Computed values

In the lab, NaIO3 (Pnma) shows a volume of 14.94 Å³/atom (diffraction). NaIO3 (Pnma) was studied in r2SCAN+rVV10, where its volume equals 14 Å³/atom. Experimentally, CuBr (F-43m) has a volume of 23.09 Å³/atom (diffraction). Within r2SCAN+D4, CuBr-IV (P4/nmm) is found to have a volume of 22 Å³/atom.